DFT results

r2SCAN+rVV10 predicts that LiPu₂Cl₈ (C2/m) has a volume of 24 Å³/atom.

SCAN gives KPS₂ (P3̄m1) a hole mass (harmonic mean over directions) of 0.793 m_e.

DFT (r2SCAN) predicts that NdScAs (I4/mmm) (remark: doubtful: the cell isn't fully relaxed) has a formation energy of -1.2 eV/atom.

r2SCAN+rVV10 gives CsSrYCl6 (P312) a nearest neighbours (Y–Cl) of 2.65 Å, a nearest neighbours (Sr–Cl) of 2.88 Å and a nearest neighbours (Cs–Cl) of 3.43 Å.

r2SCAN with HSE06 band edges gives a Mg vacancy in ordered Mg₀.₅Zn₀.₅O (P3m1) (growth conditions giving the lowest defect formation energy) a formation energy with Fermi level at valence band top (charge +2) of 3.72 eV, a formation energy with Fermi level at valence band top (charge -1) of 5.22 eV and a formation energy with Fermi level at valence band top (charge -2) of 7.42 eV.

DFT (r2SCAN) predicts that CuInSiTe4 (I-4) has a lowest optical phonon at the zone centre (negative if imaginary) of 53.37 cm⁻¹.

r2SCAN+rVV10 predicts that Tl₂Cd(TeO₃)₂ (C2/m) has a mean electron effective mass of 0.61 m_e.

WC predicts that post-perovskite NaZnF₃ (Cmcm) (remark: doubtful: it includes the strain energy of another functional's geometry) has a formation energy of -2.7 eV/atom. When NaZnF3 (Pnma) is measured, the formation enthalpy is -1341 kJ/mol (powder, 298 K, quantitative DTA of the reaction NaF + ZnF2).

DFT (r2SCAN) predicts that Sr₂Rh₂Ir (Immm) has a plasma frequency of 4.14 eV, a rms Fermi velocity of 5.28 ×10⁵ m/s, a resistivity times mean free path of 17.1 ×10⁻¹⁶ Ω m², a lowest plasma frequency of 1.07 eV, a highest plasma frequency of 5.70 eV and a resistivity times mean free path along best axis of 9.26 ×10⁻¹⁶ Ω m².

Boltzmann equation in the hybrid HSE06 predicts that Ag₂ZrTe₃ (C2/m) has a share of the lattice thermal conductivity that is tunnelling between modes at 300 K by the Boltzmann equation in HSE06 of 12.53 %, a ratio of the best direction's lattice thermal conductivity to the worst's at 300 K by the Boltzmann equation in HSE06 of 1.93, a lattice thermal conductivity in its worst direction at 300 K by the Boltzmann equation in HSE06 of 0.59 W/(m K), a mean width of the phonons, as a share of their frequency, at 300 K by the Boltzmann equation in HSE06 of 5.12 % and a mean lattice thermal conductivity in HSE06 at 300 K of 0.889 W/(m K).

DFT (r2SCAN) predicts that Nb₂VMo₈ (P1) has a states at the Fermi level per eV per atom of its element (Nb 4d) of 0.39, a states at the Fermi level per eV per atom of its element (V 3d) of 0.68 and a states at the Fermi level per eV per atom of its element (Mo 4d) of 0.39.

r2SCAN+rVV10 gives La₃As₂Se (P3̄m1) a formation energy of -2.0 eV/atom.

r2SCAN+U+rVV10 predicts that Na2Mn2(C2O4)3·2H2O (P21/c) has an elastic constant (C44) of 5.4 GPa, an elastic constant (C55) of 9.6 GPa, an elastic constant (C66) of 14.6 GPa, an elastic constant (C15) of 6.5 GPa, an elastic constant (C25) of 6.6 GPa and an elastic constant (C35) of 4.6 GPa.

DFT (r2SCAN) gives Sr₃Cu₂O₄Cl₂ (I4/mmm) a net magnetic moment of 0.0 μB/atom.

DFT (r2SCAN) predicts that VO (Pmmn) has a largest atomic moment of 2.05 μB, a magnetisation of 0.00 T and a lead of parallel spins over the best other order of -455 meV per magnetic atom.

DFT (r2SCAN) gives Mg₃TeO₆ (R3̄) a percent change of axes for 1 percent of volume (a) of 0.31 and a percent change of axes for 1 percent of volume (c) of 0.38.

DFT (r2SCAN) predicts that Mn2RuAl (F-43m) has a log moment slope with log volume of 0.65 and a hydrostatic bulk modulus of 146 GPa.

hybrid DFT (HSE06) gives C on O's site next to Si on Ga's site in beta-Ga2O3 (C2/m) (remark: C_O–Si_Ga(+5) may not be converged; C_O(+5) may not be converged) a binding energy (positive if they attract) (Fermi level at the host's own trapped hole's level) of -1.18 eV.

DFT (r2SCAN) gives a random substitutional alloy of La₃Ir₀.₆₂₅Nb₀.₃₇₅O₇ (Cmcm) a mean nearest neighbour distances (Ir–O) of 1.98 Å and a mean nearest neighbour distances (Nb–O) of 2.00 Å.

DFT (r2SCAN) predicts that Co₃InSn₅ (C2/m) has a magnetisation of 0.12 T and a spin polarisation at Fermi level of 81 %.

DFT (r2SCAN) predicts that Na3Cd2OsO6 (C2/m) has a field gradient Vzz (Cd) of 6.75 ×10²¹ V/m² and a field gradient's asymmetry (Cd) of 0.27.

r2SCAN + SOC predicts that free holes in I-Cu₂WS₄ has a Seebeck coefficient at 900 K (doping 1e+18 per cm³) of 772 μV/K, a Seebeck coefficient at 900 K (doping 1e+19 per cm³) of 574 μV/K, a Seebeck coefficient at 900 K (doping 1e+20 per cm³) of 377 μV/K and a Seebeck coefficient at 900 K (doping 1e+21 per cm³) of 187 μV/K.

AM05 gives Hf₂TaZr₃GaBi₂ (Amm2) a density of states within about 0.4 eV of the Fermi level of 0.626 states/eV per atom.

r2SCAN, with the LDA for the positron predicts that L21 Co₂TiSi has a positron lifetime in the perfect crystal of 102.2 ps.

DFT (r2SCAN) predicts that Nb4AuC3 (P63/mmc) has an interband ε2 (3 eV) of 14 and an interband ε2 (5 eV) of 9.3.

r2SCAN+rVV10 predicts that CoSc6Br10 (P-1) has a formation energy of -1.7 eV/atom.

r2SCAN+rVV10 predicts that La₈Bi₅Sb (I4̄) has a log moment slope with log volume of 4.22 and a hydrostatic bulk modulus of 51.9 GPa.

hybrid DFT (HSE06) gives an oxygen divacancy in hafnon (HfSiO₄) a transition level above valence band (+4/+2) of 3.31 eV, a transition level below conduction band (+4/+2) of 3.93 eV, a transition level above valence band (+2/+1) of 3.38 eV, a transition level below conduction band (+2/+1) of 3.86 eV, a transition level above valence band (+1/0) of 4.09 eV and a transition level below conduction band (+1/0) of 3.15 eV.

DFT (r2SCAN) gives ordered PtCd₀.₅Zn₀.₅ (P4/mmm) an elastic constant (C11) of 276 GPa, an elastic constant (C12) of 105 GPa, an elastic constant (C13) of 149 GPa, an elastic constant (C33) of 231 GPa, an elastic constant (C44) of 71.6 GPa and an elastic constant (C66) of 52.9 GPa.

DFT (r2SCAN) predicts that HfCo₆Zn₅ (Cmmm) has a states at Fermi level with spin-orbit coupling of 0.57 per eV per atom and a cohesive energy with spin-orbit coupling of 3.43 eV/atom.

HSE06+D3 predicts that a sheet of ZrSeHI (two layers, turned 180°, Se over I) has a calculated smallest direct gap of 0.973 eV and a binding energy of the two layers of 0.188 J/m².

DFT (r2SCAN) predicts that TlPO4 (Cmcm) (at 600 K) has a cubic forces at classical thermal displacements percent of harmonic of 19, a four phonon percent of heat carrying phonons scattering of 31 and a tunnelling percent of conductivity of 23.